Simulation summary

r²SCAN+U predicts that Cu$_{2}$Pt$_{3}$O$_{8}$ in C2/m, monoclinic has a net magnetic moment of 0.0 μB per atom.
DFT (r2SCAN) gives the (111) surface of ZrReSi in P4$_{1}$22, tetragonal a surface energy of 2.1 J/m².
DFT (r2SCAN) gives As migration by the interstitial mechanism in CdTe in F-43m (zinc-blende, charge -1) a migration barrier (in all three dimensions) of 0.53 eV.
r²SCAN+rVV10 shifted to the HSE06 gap predicts that Ca$_{2}$YAgSe$_{4}$ in P2/m, monoclinic has a refractive index at 589 nm (at 51° from a) of 2.62, a refractive index at 589 nm (along b) of 2.65 and a refractive index at 589 nm (at 32° from c) of 2.68.
r²SCAN+rVV10 gives amorphous Al29Ta27Hf25Si19 oxide (remark: a learned potential made the glass) a density of 6.02 g/cm³.
HSE06 with spin–orbit coupling predicts that holes in SrIn2Se2S2 in Cccm has a Seebeck coefficient at 300 K (doping 1e+18 per cm³) of 582 μV/K, a Seebeck coefficient at 300 K (doping 1e+19 per cm³) of 385 μV/K, a Seebeck coefficient at 300 K (doping 1e+20 per cm³) of 199 μV/K and a Seebeck coefficient at 300 K (doping 1e+21 per cm³) of 64 μV/K.
DFT (r2SCAN) predicts that RbHg$_{2}$InF$_{8}$ in P$\bar{1}$, triclinic has a volume of 17 Å³ per atom.
r²SCAN+U predicts that LaCoSeO6 in P312 has an electron Frohlich coupling of 3.15, an electron polaron binding of 173 meV, an electron polaron mass of 2.8 m_e, a hole Frohlich coupling of 4.66, a hole polaron binding of 263 meV and a hole polaron mass of 11 m_e.
When unstrained Nb3Pt (Pm-3n) is measured, the volume is 16.96 Å³/atom (diffraction). DFT-PBEsol predicts that A15 Nb$_{3}$Pt (-3% biaxial strain in the (110) plane) has a volume of 16 Å³ per atom.
DFT-PBEsol gives In$_{2}$O$_{3}$ in C2/m, monoclinic (+1.5% uniaxial strain along [100]) an energy relative to the unstrained cell of 0.856 meV/atom and a uniaxial stress, positive in tension of 1.484 GPa.
DFT (r2SCAN) gives Mg3Ni20P6 in Fm-3m a calculated band gap of 0.0 eV.
r²SCAN+rVV10 predicts that SrAg$_{2}$Te$_{2}$ in P$\bar{3}$m1, trigonal (remark: elastically unstable) has an elastic constant (C11) of 69.0 GPa, an elastic constant (C12) of 37.8 GPa, an elastic constant (C13) of 33.4 GPa, an elastic constant (C33) of 68.5 GPa, an elastic constant (C44) of -8.6 GPa and an elastic constant (C14) of -4.6 GPa.
DFT (r2SCAN) predicts that Co$_{5}$Ni$_{3}$ in Cmmm, orthorhombic has a mean Bader charge (Co) of 0.10 e and a mean Bader charge (Ni) of -0.17 e.
r²SCAN+rVV10 with HSE06 band edges predicts that fluorine substituting for selenium (F$_{\mathrm{Se}}$) in InSe$_{3}$ in P1, triclinic (site 1a at 0.56 0.9 0.86) has an emission width at 300 K (hole capture at charge 0) of 0.35 eV.
Experimentally, WNi4 (I4/m) has a volume of 11.67 Å³/atom (diffraction). DFT (r2SCAN) predicts that D1a WNi$_{4}$ has a volume of 11 Å³ per atom.
DFT (r2SCAN) predicts that ordered Zr$_{0.25}$Ti$_{0.75}$ in Pmmn, orthorhombic has an elastic constant (C11) of 181 GPa, an elastic constant (C12) of 73.3 GPa, an elastic constant (C13) of 78.6 GPa, an elastic constant (C22) of 175 GPa, an elastic constant (C23) of 77.4 GPa and an elastic constant (C33) of 166 GPa.